Simulation summary

At the HSE06+D3(BJ) level, gray selenium ((0001) plane strained biaxially by +4.5%) shows a computed band gap of 1.97 eV. Experimentally, unstrained Se (P3121) has a band gap of 1.74 eV. According to HSE, Zn3In2O6 (R3m) has a computed band gap of 2.23 eV. Measurements on Zn3In2O6 (lamellar, wurtzite-type ZnO slabs interspersed with InO3 lamella, R-3m) find a band gap of 2.6 eV. According to HSE, RbRhUSe3 (Cmcm) has a computed band gap of 0.00 eV. According to HSE, Ga2Te2Se (Cc) has a computed band gap of 1.94 eV. Experimentally, Ga2Te2Se (defect zincblende with ordered vacancy planes, F-43m) has a band gap of 1.22 eV (optical transmission and reflectance). According to r²SCAN, InGa3PAs2Sb (P1) has a computed band gap of 0.53 eV. According to r²SCAN, HfTiMoNi (F-43m) has a computed band gap of 0.00 eV. At the r²SCAN level, BiCuO2 (C2/m) shows a computed band gap of 1.57 eV. According to HSE, NdCoB5O10 (P2_1/c) (remark: 4f levels left out) has a computed band gap of 5.06 eV. At the AM05 level, WTiC2 (Amm2) shows a computed band gap of 0.00 eV. At the PBEsol+DMFT level, MoCu5 (Cmmm) (lattice fixed to that of MoNi5) shows a computed band gap of 0.00 eV. According to r2SCAN+U, YBiCr2O8 (F222) has a computed band gap of 0.17 eV. At the HSE level, a random alloy of Sr3Fe3Nb0.2Sb0.8Si2O14 (P321) shows a computed band gap of 4.06 eV. At the HSE level, YVSbO6 (Cc) shows a computed band gap of 2.85 eV. At the MVS level, K2LuInO4 (P2/m) shows a computed band gap of 3.45 eV. At the r²SCAN level, V4MoWMnFe (Pmm2) (1 + 1 superlattice) shows a computed band gap of 0.00 eV. According to HSE, CaAl2SiGeO8 (P3) has a computed band gap of 6.15 eV. At the HSE level, BaMgNi2O6 (R-3) shows a computed band gap of 3.04 eV. According to HSEsol, LiSr2AgO4 (P4/mmm) (+1.5% uniaxial strain along [001]) has a computed band gap of 2.43 eV. According to r²SCAN, TiPt5Al (P4/mmm) has a computed band gap of 0.00 eV. According to r²SCAN, MgNiPd14 (Amm2) has a computed band gap of 0.00 eV. At the r²SCAN level, SrAg5Zn7 (Imm2) shows a computed band gap of 0.00 eV. At the r2SCAN0 level, Tl4Nb2S11 (P-1) shows a computed band gap of 2.87 eV. According to HSE, Sr3Mn2O7 (I4/mmm) has a computed band gap of 2.18 eV. At the HSE level, LiCrSiO4 (Pnma) shows a computed band gap of 4.55 eV.